| formula | space group | case | lab value | theory | remark | result |
|---|---|---|---|---|---|---|
| sphalerite (ZnS) | - | (001) biaxial strain, ε∥ = +2%, ε⊥ = 0 | unstrained ZnS (zincblende, F-43m): band gap 3.8 eV (direct) | HSE06@PBE | - | calculated Eg 3.1 eV |
| monoclinic ZrO2 | - | external pressure of 12 GPa | - | PBEsol | - | Debye temperature from elastic wave velocities 593.9 K |
| CaFeMo2O8 | No. 82 | - | - | r2SCAN | - | density 4.84 g cm⁻³; energy relative to competing phases 78 meV atom⁻¹; cohesive energy of the solid 5.66 eV per atom |
| Ge5C3 | No. 215 | - | - | r2SCAN | - | atomic volume 15 Å³ per atom |
| In3GaN4 | Amm2 | - | - | PET-OMat-S (machine-learned potential) | - | E_form -0.1 eV per atom |
| CSi7 | No. 160 | - | - | PBE | - | DOS near EF (about ±0.2 eV) 0.039 states/eV per atom |
| La2Fe2N5 | No. 123 | - | - | r2SCAN | - | compression modulus 170 GPa |
| SrNb2CN2 | P-3m1 | - | - | PBE | - | density 6.85 g cm⁻³; energy relative to competing phases 90 meV atom⁻¹; cohesive energy of the solid 6.50 eV per atom; D(EF) 0.19 per eV per atom |
| Ag2Sb4Te3 | No. 164 | - | - | r2SCAN | - | net spin moment 0.0 μ_B/atom |
| LiAgCdO2 | C2/m | - | - | HSE06 | - | calculated smallest direct gap 2.13 eV |
| Ho3MgC | Pm-3m | - | - | PBEsol, quasi-harmonic to first order | - | αL (directional mean, 300 K, PBEsol) 7.9 ×10⁻⁶ K⁻¹; average linear thermal expansion coefficient from 300 to 1000 K calculated with PBEsol 8.6 ×10⁻⁶ K⁻¹; PBEsol Grüneisen parameter γ at 300 K 0.98 |
| rock-salt RbCl | Fm-3m | - | volume 35.60 Å³/atom (diffraction) | r2SCAN | - | atomic volume 36 Å³ per atom |
| Ca3Cu2O4Br2 | No. 139 | - | - | r²SCAN linear response, mean field | - | mean-field Néel temperature T_N from linear-response theory 440 K |
| hcp Sc | No. 194 | external pressure of 1.5 GPa | - | PW91 | - | DOS near EF (about ±0.2 eV) 1.949 states/eV per atom; ⟨vF⟩ 2.342 10⁵ m/s |
| Na2Pd2Sn | No. 166 | - | - | r2SCAN | - | atomic volume 20 Å³ per atom |
| Pb4Se3Cl2 | No. 164 | - | - | r²SCAN+rVV10 | - | highest hole effective mass in any crystal direction 5.00 m₀; energy separation to the next band at the valence band maximum 0.68 eV; smallest vertical gap to the next band up among states near the conduction band edge 0.67 eV; smallest separation ΔE_min to the next band for near-edge hole states 0.46 eV; mean in-plane effective mass of electrons me* 0.19 m₀ |
| HgSbS2 | No. 166 | - | - | PET-OMat-S (machine-learned potential) | - | wavenumber of the lowest-lying optical phonon at the Brillouin zone centre (negative if imaginary) 47.93 cm-1 |
| ZrSnS3 | No. 62 | - | - | r2SCAN | - | net spin moment 0.0 μ_B/atom |
| Au3CuSn4 | C2/m | (100) surface, 5.4 Å film | - | PBEsol | - | DOS near EF (about ±0.2 eV) 0.484 states/eV per atom |
| Zr2HfCN2 | No. 164 | - | - | PBE | - | DOS near EF (about ±0.2 eV) 0.286 states/eV per atom |
| SrAlGeH | No. 156 | -1% equibiaxial strain in (0001) | - | PBEsol | - | ε⊥ (normal to the (0001) plane) 0.776 % |
| AlSiS3 | No. 12 | - | - | r²SCAN+rVV10 | - | highest hole effective mass in any crystal direction 3.24 m₀; energy separation to the next band at the valence band maximum 1.01 eV; smallest vertical gap to the next band up among states near the conduction band edge 0.00 eV; smallest separation ΔE_min to the next band for near-edge hole states 0.81 eV; average in-plane hole effective mass 1.33 m₀ |
| CaSnO3 | R-3 | - | volume 13.29 Å³/atom (diffraction) | r²SCANh | - | atomic volume 13 Å³ per atom |
| Na2LiPt3 | No. 194 | - | - | PBE | - | density 9.91 g cm⁻³; energy relative to competing phases -27 meV atom⁻¹; cohesive energy of the solid 3.81 eV per atom; D(EF) 0.26 per eV per atom |
| HfRh3 | Pm-3m | -3.6% biaxial strain in the (001) plane | - | r2SCAN | - | product of resistivity and electron mean free path in the ab plane 6.847 10⁻¹⁶ Ω m²; c-axis resistivity scaling figure of merit (ρ0λ) 7.447 10⁻¹⁶ Ω m²; energy difference ΔE with respect to the unstrained lattice 48.63 meV atom⁻¹; mean in-plane stress (negative in compression) -15.09 GPa |
| rock-salt CaS | Fm-3m | at 2 GPa | CaS (Fm-3m) at ambient pressure: highest zone-centre phonon 232 cm⁻¹ (infrared spectroscopy) | PBE | without LO-TO splitting | ω_max(Γ) 232 cm-1 |
| Tl3AlF6 | No. 139 | - | - | HSE06 | - | calculated smallest direct gap 4.64 eV; density 6.62 g cm⁻³; energy relative to competing phases 56 meV atom⁻¹ |
| CaCN2 | No. 166 | - | highest zone-centre phonon 2031 cm⁻¹ (powder, IR absorption) | PBEsol | without LO-TO splitting | ω_max(Γ) 2074 cm-1 |
| Sr2Pt2Cd | No. 71 | - | - | phonons alone in r²SCAN, at 300 K | - | r2SCAN electron mean free path at 300 K 12.3 nm |
| Ti2NbN3 | No. 164 | - | - | r2SCAN | - | atomic volume 10 Å³ per atom |
| CaIn2S4 | No. 164 | - | CaIn2S4 (Fd-3m): optical gap 2.03 eV (powder, direct, hydrothermal microspheres, UV-Vis DRS Tauc plot); CaIn2S4 (spinel, Fd-3m): density 4.1 g/cm³ | HSE06 | - | calculated smallest direct gap 1.59 eV; density 3.51 g cm⁻³; energy relative to competing phases 15 meV atom⁻¹ |
| fluorite-type SrCl2 | Fm-3m | - | - | DD-r²SCANH with spin-orbit coupling | - | DD-r2SCANH minimum direct gap minus fundamental gap 0.16 eV |